According to r²SCAN, double perovskite Ca$_{3}$TeO$_{6}$ has a C46 of -6.0 GPa.

According to r2SCAN+rVV10, 1T-Nb$_{2}$CS$_{2}$ has a ⟨V$_{Bader}$⟩(Nb) of 11.4 Å^3, a ⟨V$_{Bader}$⟩(C) of 12.0 Å^3 and a ⟨V$_{Bader}$⟩(S) of 22.8 Å^3.

According to r²SCAN, Co$_{2}$Si$_{3}$ (space group P-3m1) has a ρλ along the worst axis of 22.3 ×10⁻¹⁶ Ω m².

According to r2SCAN+U, Ac$_{2}$CdMnO$_{6}$ (space group C2/m) has a valence-band separation E$_{v1}$ − E$_{v2}$ within the VBM spin channel of 0.00 eV.

According to rMS-RPBEl, BeZn$_{2}$Se$_{2}$Te (space group P3m1) has a ΔE$_{f}$ of -0.6 eV/atom.

According to r²SCAN, the ErCoGa$_{5}$(101) surface (space group P4/mmm) (top layer a half-occupied layer of Er, then Ga) has a specific surface energy of 1.4 J/m^2.

According to r²SCAN, a-SiO$_{2}$/largely crystalline HfO$_{2}$ with a dipole layer of mixed oxide, 75% Al plus 25% P (remark: a learned potential made the glass) has a ΔV$_{th}$ of 0.041 V, a thickness added by the inserted layer of 2.421 angstrom and an energy per cation relative to the crystalline oxide of 0.060 eV.

According to r²SCAN, AlB2-type ZrB2 (space group P6/mmm) has a shortest B–B bond length of 1.83 angstrom and a shortest Zr–B distance of 2.55 angstrom.

According to HSE, the Sn$_{5}$SSe$_{4}$(100) surface (space group I4/mmm) (film thickness 6.3 Å) has a vacuum work function of 4.2 eV.

At the r2SCAN+rVV10 level, Pt$_{2}$Bi$_{3}$Sb (space group P2$_{1}$) shows a shear modulus of 42.3 GPa, a Young's modulus E of 112 GPa, a negative ratio of transverse to axial strain of 0.32, a density ρ of 12.7 g/cm³, a bulk modulus B of 103 GPa and a universal anisotropy index A^U of 0.46.

At the r2SCAN+rVV10 level, melt-quenched amorphous SbS (remark: a learned potential made the glass) shows an average Born dynamical charge of sulfur of -2.25 e and an average Born dynamical charge of antimony of 2.25 e.

According to r2SCAN+rVV10, Sr$_{2}$Sc$_{2}$Bi$_{2}$P (space group I4/mmm) has an atomic volume of 30 Å³ per atom.

According to r²SCAN, La$_{5}$Y$_{11}$O$_{24}$ (space group P1) has a ⟨V$_{Bader}$⟩(La) of 19.4 Å^3, a ⟨V$_{Bader}$⟩(Y) of 13.2 Å^3 and a ⟨V$_{Bader}$⟩(O) of 16.5 Å^3.

At the r2SCAN with HSE06 band edges level, a fluorine substitutional on oxygen (FO) in lakargiite (CaZrO$_{3}$) (Wyckoff position 8d at (0.2, 0.56, 0.7)) (remark: further charges may be stable) shows a 300 K emission peak width (FWHM) for capture of a VBM hole by the 0 charge state of 0.58 eV.

According to r²SCAN, Pt3In2Ge (space group Cmcm) has an occupation n_4s per Ge atom of 1.5, an E$_{F}$-referenced center of mass of the occupied Ge 4s partial DOS of -9.30 eV, an occupation n_4p per Ge atom of 2.7 and an E$_{F}$-referenced center of mass of the occupied Ge 4p partial DOS of -4.37 eV.

According to r²SCAN, YRhCuAu (space group Pmmm) has a principal component of the electric field gradient at the yttrium site of -2.37 ×10²¹ V/m², an electric field gradient asymmetry η at the yttrium nucleus of 0.37, a principal component of the electric field gradient at the rhodium site of -8.95 ×10²¹ V/m², an electric field gradient asymmetry η at the rhodium nucleus of 0.59, a principal component of the electric field gradient at the copper site of -3.05 ×10²¹ V/m² and an electric field gradient asymmetry η at the copper nucleus of 0.12.

According to r²SCAN, L12 ScGa3 (space group Pm-3m) has a cell parameter a of 4.078 angstrom. In experiments on it, a = 4.095 Å (diffraction).

According to r²SCAN, TaO (space group R-3m) (fixed VO cell) has a softest optical mode frequency at q = 0 (negative if unstable) of 448.6 cm⁻¹.

At the HSE level, oxygen vacancy migration in bixbyite In$_{2}$O$_{3}$ (charge state +2) (remark: not checked against measurements) shows a migration energy for a single jump over the third-shortest distance (2.96 Å) of 0.56 eV.

At the GGA-PBEsol level, ZnInAlS$_{4}$ (space group I-4) ((100) in-plane biaxial strain of +3%) shows a static dielectric constant ε$_{0}$ of 9.

At the r2SCAN+rVV10 level, C5H4Cl2N2O (space group Pna21) shows an atomic volume of 12 Å³ per atom. Experimentally, it has a volume of 12.48 Å³/atom (100 K, diffraction).

At the Boltzmann equation in the hybrid HSE06 level, dolomite CaMg(CO3)2 (space group R-3) (temperature: 300) shows a direction-averaged lattice thermal conductivity κ$_{lat}$ at room temperature from the HSE06 phonon BTE of 6.96 W m-1 K-1, a κ$_{L}$ along the lowest-κ direction at room temperature (HSE06, BTE) of 6.15 W m-1 K-1, a HSE06 Boltzmann-transport lattice thermal conductivity anisotropy (highest/lowest direction) at room temperature of 1.20, an average fractional linewidth Γ/ω at room temperature from the HSE06 phonon BTE of 1.59 % and an off-diagonal fraction κ$_{OD}$/κ$_{L}$ at room temperature from phonon Boltzmann transport at the HSE06 level of 4.96 %. In the lab, it shows a thermal conductivity of 4.72 W/(m K) (polycrystal, 300 K, steady-state longitudinal heat flow).

According to r²SCAN, rock-salt AgCl (space group Fm-3m) has a wavenumber shift per unit pressure of the highest-lying mode of 8.5 cm-1/GPa, a −d ln ω$_{max}$/d ln V of 3.70, a minimum mode Grüneisen parameter for frequencies at or above 50 cm-1 of 3.7 and a bulk modulus of elasticity of 50 GPa. When AgCl (Fm-3m) is measured, the bulk modulus is 43.9 GPa.

According to r²SCAN, CaCuSi$_{4}$O$_{10}$ (space group P4/ncc) has a shear modulus of 42.0 GPa, a Young's modulus E of 112 GPa, a negative ratio of transverse to axial strain of 0.33, a density ρ of 3.09 g/cm³, a bulk modulus B of 105 GPa and a universal anisotropy index A^U of 1.4. Experiment gives CaCuSi4O10 (P4/ncc) a density of 2.95 g/cm³ (tetragonal).

According to r2SCAN+rVV10, Pt$_{3}$Sn(111)/monolayer α-In$_{2}$Se$_{3}$ (octahedral indium down) has an ideal work of separation (unrelaxed) of 1.004 J/m^2, a vertical distance between the monolayer and the surface of 2.518 angstrom, a contact work function of 5.112 eV and a ΔE$_{vac}$ on adding the sheet of -1.097 eV.

According to r2SCAN+rVV10, melt-quenched amorphous indium hafnium zinc tin oxide (Hf/(In+Hf+Zn+Sn) = 0.24, Zn/(In+Hf+Zn+Sn) = 0.14, Sn/(In+Hf+Zn+Sn) = 0.12) (remark: a learned potential made the glass; this method failed its lab check; its conductivities tend to be low) has a κ$_{AF}$(300 K) of 0.793 W m-1 K-1 and a thermal diffusivity D at room temperature of 0.315 mm²/s.

According to r²SCAN, La4Cu4O4SeS3 (space group P4mm) (remark: without LO-TO splitting) has an ω$_{max}$(Γ) of 542 cm⁻¹.

At the r2SCAN+U level, a neutral vacant magnesium site (Va$_{Mg}$) in Mg$_{3}$VO$_{4}$ (space group Cmmm) (Wyck. 4f, frac. coords [0.25, 0.25, 0.5], Mg-rich regime) shows a variation of the total magnetic moment of 2 μ_B.

At the PET-OMat-S (machine-learned potential) level, Sc$_{2}$ZrZnN (space group P4/mmm) shows a softest optical mode frequency at q = 0 (negative if unstable) of 130.0 cm⁻¹.

According to HSE, Ag2Li2MoO4 (space group C2/m) has an electronic density of states near the Fermi level (within about 0.2 eV) of 0.087 states/eV per atom.

According to r²SCAN, Y$_{12}$Fe$_{6}$Sb (space group Im-3) has a magnetization of 0.22 T and a spin polarisation at the Fermi level of -16 %.

At the r2SCAN+rVV10 level, AuIn$_{5}$Te$_{8}$ (space group C2) (calculated at 600 K) shows a 100 × F$_{cubic}$/F$_{harmonic}$ at classical thermal displacements of 29, a percentage contribution of four-phonon processes to the scattering of heat-carrying phonons of 34 and a percent of lattice heat conduction due to interband phonon tunneling of 26.